Benchmark for double perovskite La2NiMnO6 (P21/c)

Net moment
- calculated, PBE+U: 0.5 μB/atom
- calculated, PBE: 0.5 μB/atom
- calculated, B3LYP: 0.5 μB/atom
- calculated, HSE06: 0.5 μB/atom
- calculated, r²SCAN: 0.5 μB/atom
- calculated, r²SCAN+rVV10: 0.5 μB/atom
- calculated, PBEsol+U: 0.5 μB/atom
- calculated, BEEF-vdW: 0.5 μB/atom
- calculated, HSEsol: 0.5 μB/atom
- calculated, PBEsol: 0.5 μB/atom
- calculated, r²SCAN+U: 0.5 μB/atom
- measured: 0.425 μB (saturation moment per atom, B-site ordered monoclinic double perovskite, ceramic, 10 K, SQUID-VSM magnetometry)
- measured: 0.496 μB (saturation moment per atom, double perovskite, ceramic, low temperature)

Curie temperature
- calculated, r²SCAN+U fit to orders, Monte Carlo: 271 K
- measured: 288 K (roughly, by SQUID magnetometry, on a single crystal)

Band gap
- calculated, PBEsol+U: 1.74 eV
- calculated, HSEsol: 2.87 eV
- calculated, r²SCAN+rVV10: 1.61 eV
- calculated, PBEsol+DMFT: 2.60 eV
- calculated, r²SCAN: 1.63 eV
- calculated, BEEF-vdW: 0.76 eV
- calculated, r²SCANh: 2.47 eV
- calculated, PBEsol: 0.46 eV
- calculated, r²SCAN+U: 1.79 eV
- calculated, B3LYP: 3.20 eV
- calculated, HSE06: 2.92 eV
- calculated, PBE: 0.72 eV
- measured: 1.42 eV (optical gap, assuming direct allowed transitions, at an unstated temperature, from a Tauc plot of absorption, on a polycrystal)
- measured: 1.4 eV